Calculated properties

compound	symmetry	system	theory	remark	volume [Å³ per atom]	experiment
LaIr3Cu2	#191	-	r²SCAN+rVV10	-	16.5	-
TaNbSi3C5	#156	-2% uniaxial deformation along [1-100]	BEEF-vdW	-	11.9	-
CuBe2GaSe4	#121	-	r2SCAN	-	19.4	-
Bi2Se	#164	-	rev-vdW-DF2	-	31.2	-
ZrZnTl	P63/mmc	-	r2SCAN	-	19.9	-
BaZn5Ga7	Imm2	-	r2SCAN	-	18.2	-
silver copper sulfide	#194	-	vdW-DF-cx	doubtful: it relaxed to a cell whose proportions differ from the given one's by over 8%	15.7	AgCuS (Pmc21): volume 17.58 Å³/atom (13 K, diffraction)
GaAl3N4	R3m	-1% biaxial strain in the (0001) plane	PBEsol	-	10.5	-
TaRu5	#189	-	r2SCAN	-	14.2	-
Na2Ga2As3	#14	-	r2SCAN	-	22.8	volume 22.81 Å³/atom (diffraction)
carbon diselenide	#64	under 3 GPa pressure	PBEsol+D3(BJ)	-	21.1	-
Ti4V7WO28	R3	-	r2SCAN	-	15.9	-